First-principles data

formula & space group & functional & cell volume per atom [A^3/atom] & experiment \\
\hline
Ta$_{4}$NiSi & P4/mcc, tetragonal & r2SCAN & 15.8 & - \\
vanadium hemicarbide (V$_{2}$C) & P$\bar{3}$m1, trigonal & SevenNet-l3i5 (machine-learned potential) & 11.0 & V2C (Pbcn): volume = 10.99 Å³/atom (diffraction) \\
orthorhombic sodium manganese(III) oxide & - & r2SCAN+U & 10.8 & volume = 10.84 Å³/atom (diffraction) \\
Sc3AlN4 & C2/m & SevenNet-0 (machine-learned potential) & 10.7 & - \\